Calculated properties

[DFT (r2SCAN)] HfFe4Ge2(1 0 0) (space group P42/mnm), 6.9 Å slab: calculated energy gap = 0.00 eV
[DFT (r2SCAN)] YSc2Ni (space group Immm): occupation n_4d per Y atom = 2.2, normalized first moment of the occupied Y 4d projected density of states about E_F = -1.56 eV, occupation n_3d per Sc atom = 1.9, normalized first moment of the occupied Sc 3d projected density of states about E_F = -1.19 eV, occupation n_3d per Ni atom = 8.9, normalized first moment of the occupied Ni 3d projected density of states about E_F = -2.11 eV
[DFT (r2SCAN)] Ba3In2O6 (space group I4/mmm): cell volume per atom = 17.4 A^3/atom [experiment: volume = 17.29 Å³/atom (diffraction)]
[r2SCAN with HSE06 band edges] neodymium oxychloride (space group P4/nmm), point defect C_{O}, at the chemical potential limit most favorable to the defect (remark: further charges may be stable): defect formation energy ΔH_D,q (q = +4, E_F = E_V) = -7.07 eV, defect formation energy ΔH_D,q (q = +3, E_F = E_V) = -4.96 eV, defect formation energy ΔH_D,q (q = +2, E_F = E_V) = -2.64 eV, defect formation energy ΔH_D,q (q = +1, E_F = E_V) = 0.26 eV, defect formation energy ΔH_D,q (q = 0, E_F = E_V) = 3.64 eV, defect formation energy ΔH_D,q (q = -1, E_F = E_V) = 7.09 eV